First-principles data

When the HgC$_{4}$N$_{3}$H$_{5}$Cl$_{2}$(011) surface (P2$_{1}$/m, #11) (terminated by a half layer of Hg, with H beneath, from the bulk band edges) is calculated with HSE06, the E$_{vac}$ − E$_{CBM}$ is 3.20 eV. When AgSeS (P2/m) is calculated with r2SCAN, the ρλ product along the least favorable axis is 18.2 ×10⁻¹⁶ Ω m². We ran r2SCAN on Ca3Cu4Si4 (Immm) and found that its C$_{11}$ is 155 GPa, its C$_{12}$ is 52.4 GPa, its C$_{13}$ is 52.7 GPa, its C$_{22}$ is 168 GPa, its C$_{23}$ is 43.1 GPa and its C$_{33}$ is 151 GPa. We ran r²SCAN with HSE06 band edges on a F$_\text{O}$ center in Bi$_{12}$O$_{20}$Ti (I23, #197) (site 8c at 0.19 0.19 0.19) and found that its (+1/−1) defect level above the top of the valence band is 3.31 eV and its (+1/−1) defect level below the bottom of the conduction band is 0.22 eV. When Ga$_{3}$PtRh (Immm, #71) is calculated with r2SCAN (remark: metallic, and in good metals electrons carry most of the heat), the bulk modulus divided by modulus of rigidity is 3.59, the P-wave velocity V$_{P}$ is 4.45 km/s, the shear wave velocity is 2.00 km/s, the Debye velocity is 2.26 km/s, the T$_{Debye}$ is 269 K and the minimum lattice contribution to the thermal conductivity is 0.75 W/(m K). When BiCa$_{2}$Na$_{3}$O$_{6}$ (Fddd, #70) (at 600 K) is calculated with r2SCAN, the cubic-to-harmonic force ratio in percent at classical thermal displacements is 25, the four-phonon share of heat-carrying phonon scattering in per cent is 16 and the percentage contribution of tunneling to thermal conductivity is 25. When AlBaMg$_{2}$Pd (P4/mmm, #123) is calculated with r2SCAN, the electric field gradient (EFG) V$_{zz}$ at magnesium nuclei is -3.49 ×10²¹ V/m², the magnitude of e²qQ/h at the Mg site is 16.8 MHz, the position of the highest-frequency peak in the magnesium NQR spectrum is 4.99 MHz and the electric field gradient (EFG) V$_{zz}$ at palladium nuclei is -2.84 ×10²¹ V/m². When Al$_{3}$Hf$_{3}$IrPd$_{2}$ (P-62m, #189) is calculated with r2SCAN, the magnitude of e²qQ/h at the Pd site is 195 MHz, the position of the highest-frequency peak in the palladium NQR spectrum is 58.4 MHz, the electric field gradient (EFG) V$_{zz}$ at aluminum nuclei is 0.07 ×10²¹ V/m² and the η of the EFG at Al is 0.70. When TiAl3-type Pd3In (I4/mmm) (-1% biaxial strain in the (110) plane) is calculated with r²SCAN+SOC, the D(E) averaged from about 0.2 eV below to about 0.2 eV above E$_{F}$ is 0.368 states/eV per atom, the mean magnitude of the group velocity on the Fermi surface is 7.123 10⁵ m/s, the E$_{strained}$ − E$_{unstrained}$ is 2.017 meV atom⁻¹ and the ⟨σ$_{∥}$⟩ (tension positive) is -1.999 GPa. When Ni$_{6}$PSc$_{12}$ (Im-3, #204) is calculated with r2SCAN, the real part of the dielectric constant at a wavelength of 633 nm is 5.3 and the imaginary permittivity ε″ at 633 nm is 19. When As$_{2}$FeHf$_{4}$Zr$_{2}$ (Amm2, #38) (-1% uniaxial strain along [010]) is calculated with MACE-MPA-0 (machine-learned potential), the cell volume per atom is 18.8 Å³ per atom. In experiments on BaMn2O14Si4Sr2 (C2), the volume is 12.65 Å³/atom (diffraction). We ran r2SCAN on BaMn$_{2}$O$_{14}$Si$_{4}$Sr$_{2}$ (C2, #5) and found that its cell volume per atom is 12.8 Å³ per atom. We ran r2SCAN on Mn$_{3}$S$_{8}$Sc$_{3}$ (C2/m, #12) and found that its formation energy is -1.65 eV/atom. We ran r²SCAN and r²SCAN+rVV10 on cotunnite-type Br$_{2}$Pb and found that its max. polar LO freq. is 151 cm⁻¹. We ran r2SCAN on AcH$_{2}$ (Fm-3m, #225) and found that its formation energy is -0.69 eV/atom. We ran PET-OMat-S (machine-learned potential) on OsGaIn (I4mm) and found that its bulk modulus B is 128 GPa. When AsCoS (P2$_{1}$3, #198) is calculated with r2SCAN (remark: signs depend on the cell's orientation), the ionic contribution to the electro-optic coefficient r$_{41}$ is 0.04 pm/V. When MnNa$_{4}$O$_{6}$Te (C2, #5) is calculated with r²SCAN+U, the theoretical electronic band gap is 1.72 eV. When Bi3SbTe2 (C2/c) is calculated with r²SCAN+rVV10, the electric field gradient (EFG) V$_{zz}$ at antimony nuclei is 5.32 ×10²¹ V/m², the η of the EFG at Sb is 0.63, the magnitude of e²qQ/h at the Sb site is 69.8 MHz and the position of the highest-frequency peak in the antimony NQR spectrum is 19.6 MHz. We ran r2SCAN on Cs$_{2}$CuF$_{6}$K double perovskite and found that its specific heat c$_{v}$ at 298 K is 0.463 kJ/(kg K). We ran r2SCAN on KLiPaS$_{3}$ (Cmcm, #63) and found that its cell volume per atom is 25.1 Å³ per atom. We ran r2SCAN on Co$_{2}$GaMn (P4/mmm, #123) and found that its volume-specific absorption cross-section σ$_{abs}$/V of a small sphere in H₂O (400–700 nm) is 10 μm²/μm³ and its volume-specific absorption cross-section σ$_{abs}$/V of a small sphere in H₂O (700–1350 nm) is 6.5 μm²/μm³. When BrCl$_{3}$Pu$_{2}$ (C2/m, #12) is calculated with r²SCAN+U, the hull distance is 39 meV atom⁻¹ and the mass density is 5.51 g/cc. We ran r²SCAN+rVV10 on MoS$_{2}$Se$_{2}$W (P-6m2, #187) and found that its electric field gradient (EFG) V$_{zz}$ at selenium nuclei is -7.33 ×10²¹ V/m², its η of the EFG at Se is 0.00, its electric field gradient (EFG) V$_{zz}$ at sulfur nuclei is -5.80 ×10²¹ V/m², its η of the EFG at S is 0.00, its magnitude of e²qQ/h at the S site is 9.73 MHz and its position of the highest-frequency peak in the sulfur NQR spectrum is 4.86 MHz. When bulk LaBS3 (Pna21) is measured, the band gap is 2.9 eV (powder, diffuse reflectance). When the (100) surface of LaBS3 (P21/m) (5.0 Å film) is calculated with HISS, the theoretical min. direct gap is 3.217 eV. When Al$_{5}$Bi$_{3}$O$_{12}$ (Ia-3d, #230) (at 300 K) is calculated with r2SCAN, the frequency at 50% cumulative lattice thermal conductivity is 45 cm⁻¹ and the frequency at 90% cumulative lattice thermal conductivity is 342 cm⁻¹. We ran r²SCAN+rVV10 on the CrB-type TaB(010)/cubic KCl(100) interface and found that its smallest cross-interface atomic separation is 2.64 Å and its interfacial dipole is 2.84 eV. We ran r²SCAN + spin-orbit coupling on P (Pm, #6) and found that its valence-band spin splitting is 0.00 meV and its spin splitting of the conduction band is 1 meV. We ran PBEsol on CSTi$_{2}$ MAX phase and found that its stiffness matrix element C33 is 381 GPa, its stiffness matrix element C44 is 180 GPa and its stiffness matrix element C66 is 126 GPa. When As$_{2}$O$_{7}$Zn$_{2}$ (C2/m, #12) is calculated with r2SCAN, the bulk modulus B is 122 GPa. We ran r2SCAN on Ca$_{3}$Co$_{2}$Cu$_{2}$P$_{4}$ (P-3m1, #164) and found that its N(E$_{F}$) is 0.46 per eV per atom. As measured, NbO2 (I41/a) has a = 13.7, c = 5.99 Å (powder neutron diffraction). When α-NbO$_{2}$ (I4$_{1}$/a, #88) is calculated with revPBE, the a-axis lattice constant is 13.865 Å and the unit-cell edge length c is 6.066 Å.